Zn2InAsTe2 in Imm2 / G0W0 with spin-orbit coupling / calculated band gap: 1.49 eV
Fr$_4$CuSi$_2$O$_7$ in P$\bar{1}$ / r2SCAN / mean spins with what they induce (Cu): 1 μB
La$_4$In$_2$O (lanthanum indium oxide) in I4/mmm / PBEsol / bulk modulus: 57 GPa
Cd$_2$AsI in P3m1 / HSE06 / calculated band gap: 0.53 eV
AgH$_3$NBr in P2$_1$/m / HSE06 / volume: 15.7 Å³/atom; vs measured: volume 13.75 Å³/atom (100 K, diffraction)
Ac$_2$SnI$_2$ (actinium tin iodide) in R$\bar{3}$m / r2SCAN+rVV10 / electrons per atom (filled shells, Ac 6d): 1.9 / electrons per atom (filled shells, Ac 5f): 0.3 / band centre from the valence band top (filled shells, Ac 5f): -2.09 eV / electrons per atom (filled shells, Sn 5s): 1.3 / band centre from the valence band top (filled shells, Sn 5s): -6.18 eV / electrons per atom (filled shells, Sn 5p): 3.2
LaZnAsN in R3m, (11$\bar{2}$0)-oriented surface, 7.9 Å film / r2SCAN+SOC (remark: doubtful: it includes the strain energy of another functional's geometry) / surface energy: 0.80 J/m2
ScZr$_3$Rh$_4$ intermetallic in Pmmm / r2SCAN / interband ε2 (3 eV): 10 / interband ε2 (5 eV): 13
amorphous InSnZnGaO$_x$ (In:Sn:Zn:Ga = 46:28:18:8) / r2SCAN with HSE06's shift (remark: a learned potential made the glass) / refractive index at 633 nm: 2.099
BeCdGe2P4 in I-4, Ge on Cd's site / HSE06 (remark: further charges may be stable) / transition level above valence band (+2/+1): 1.30 eV / transition level below conduction band (+2/+1): 0.42 eV / transition level above valence band (+1/0): 1.47 eV / transition level below conduction band (+1/0): 0.25 eV
Mg$_2$Cu$_2$Zn intermetallic in C2/c / r2SCAN / electrons per atom (filled shells, Cu 3d): 9.8 / band centre from the Fermi level (filled shells, Cu 3d): -3.34 eV / electrons per atom (filled shells, Zn 3d): 10 / band centre from the Fermi level (filled shells, Zn 3d): -7.58 eV
Ru4Rh2Pt3 in C2/m / r2SCAN / interband ε2 (3 eV): 18 / interband ε2 (5 eV): 4.8
CuIn3P2S2 in P-4m2, Cl substituting for S, 1 in 8 / r2SCAN / lattice constant a: 4.125 Å / lattice constant c: 11.29 Å / mean distance from the doped site to its 4 nearest neighbours: 2.786 Å / change in volume per atom: 2.327 %
LiB15 in Imma / r2SCAN / absorption of a small sphere in water (400 to 700 nm): 3.6 μm²/μm³ / absorption of a small sphere in water (700 to 1350 nm): 0.43 μm²/μm³
amorphous HfAlTaO$_x$ (Hf:Al:Ta = 53:39:8) / r2SCAN (remark: a learned potential made the glass) / static dielectric constant: 14.676
Fr$_2$LiCoF$_6$ (francium lithium cobalt fluoride) in C2/m / HSE06 / calculated band gap: 4.01 eV